1. K6Na3AlSb4 (P63/mmc): r²SCAN+rVV10 average volume per atom 33.1 Å³ per atom [lab value: volume = 33.66 Å³/atom (diffraction)]
2. rhombohedral LiCdN (R3m): LDA formation enthalpy -0.45 eV atom⁻¹
3. Th3P4-type La$_3$Te$_4$: B3LYP formation enthalpy -1.78 eV atom⁻¹
4. rhombohedral CsYBe$_2$F$_8$ (R32): r²SCAN d$_{NN}$(Be–F) 1.48 Å, d$_{NN}$(Y–F) 2.18 Å, d$_{NN}$(Cs–F) 3.06 Å